[GGA-PBEsol] CsCl-type CuY: mean atomic volume = 20.1 Å³ per atom
[PBEsol, for the best-conducting or the mean polarisation] In3Pd2 [P-3m1], wavelength: 633, thickness: 10 (remark: above a zero of ε1 at 1.31 eV that is too damped to count): lowest plasmon energy for the most conductive or the average polarisation = 11.74 eV
[HSE] CaICl [P3m1]: calculated bandgap = 4.98 eV
[r²SCAN+rVV10] Na2Se [Cmce]: mean atomic volume = 24.4 Å³ per atom [lab value: Na2Se (Fm-3m): volume = 26.31 Å³/atom (diffraction)]
[GGA-PBEsol] Sr2YTaO6 (strontium yttrium tantalate) [I4/m] (remark: without LO-TO splitting): maximum zone-center phonon frequency (no LO-TO splitting) = 816 1/cm
[HSE] AuTlSe [P4/nmm]: calculated minimum direct band gap = 0.53 eV
[r²SCAN] Fe9Y2S8 [C2/m]: magnetization M = 1.47 μB/atom
[r²SCAN] MgLi2S2 [Cm]: volumetric mass density = 2.05 g cm⁻³, formation energy with respect to competing phases = 48 meV/atom, cohesive energy = 3.68 eV/atom
[r²SCAN] Hf2Pd [I4/mmm], on the lattice of Hf2Au: (ρλ)_ab = 14.58 10⁻¹⁶ Ω m², c-axis resistivity–mean free path product = 9.091 10⁻¹⁶ Ω m²
[r²SCAN linear response, Monte Carlo] CuAcO3 [Pm-3m]: antiferromagnetic ordering temperature T_N from linear-response exchange parameters = 546 K
[HSE] Y2SiCl2 [R-3m]: calculated minimum direct band gap = 0.86 eV
[GGA-PBEsol] Ni2SrGeSi [I4mm]: electrical resistivity at 300 K = 26.0 μΩ·cm